Computed values

Pt2Ag (P-3m1), (01-11) surface | r2SCAN+rVV10 | work function Φ 5.28 eV
CoSn-type PbRh, (0001) face, terminated by 2 Pb, with Rh3Pb beneath | r2SCAN meta-GGA | work function Φ 4.09 eV
Mg13Ir3 (R-3c), (10-11) surface, ending in half a plane of Mg over Mg, Ir, 3 Mg, Ir, Mg, 2 Mg, Mg, Mg2Ir, Mg and 2 Mg | r2SCAN meta-GGA | work function Φ 3.65 eV
orthorhombic GeS3Ta (Pnma), (100) face, Ge-terminated, with S beneath | r2SCAN+rVV10 | work function Φ 4.73 eV
tetragonal CrGeV2 (P4_2/mmc), (100) face, Cr2Ge-terminated, with V beneath | r2SCAN meta-GGA | work function Φ 4.59 eV
tetragonal Heusler FeRh2Sn, (101) face, terminated by a half layer of Fe, with Rh beneath | r2SCAN meta-GGA | work function Φ 3.96 eV
C15 GdFe2 (Fd-3m), (100) surface, ending in half a plane of Fe over Gd | r2SCAN meta-GGA | work function Φ 3.10 eV
monoclinic CP2Sc6Se3 (C2/m), (001) face, Sc-terminated, with Se beneath | r2SCAN meta-GGA | work function Φ 3.79 eV
tetragonal Al8Fe4Gd (I4/mmm), (101) face, Al-terminated, with GdFe2Al2 beneath | r2SCAN meta-GGA | work function Φ 4.03 eV
CaZn3Ga (I4mm), (100) surface, 6.3 Å film | HSE06 hybrid DFT | work function Φ 3.79 eV
tetragonal Co2Hf2Ir (P4/mbm), (100) face, t_film = 9.9 Å | r2SCAN meta-GGA | work function Φ 3.33 eV
4Ha-tantalum diselenide, 2D slab, number of layers: 4 | HSE06+D3(BJ) (remark: doubtful: the cells may differ in a second way, such as a distortion that only some of them made, so their differences needn't come from the stated change) | work function Φ 5.61 eV; vs measured: TaSe2 (P63/mmc): work function = 5.5 eV (film, 4 layers, in-situ ultraviolet photoemission)
Sb2TeS6 (C2/m), (20-1) surface | r2SCAN+D4 | work function Φ 5.65 eV
orthorhombic PtPu (Cmcm), (001) face, t_film = 17.0 Å | DFT (PBEsol) | work function Φ 3.41 eV
hexagonal AgSb3Zr5 (P6_3/mcm), (10-11) face, Zr-terminated, with Sb beneath | r2SCAN meta-GGA | work function Φ 3.62 eV
tetragonal NiRh5 (P4/mmm), (110) face, t_film = 7.5 Å | r2SCAN meta-GGA | work function Φ 5.08 eV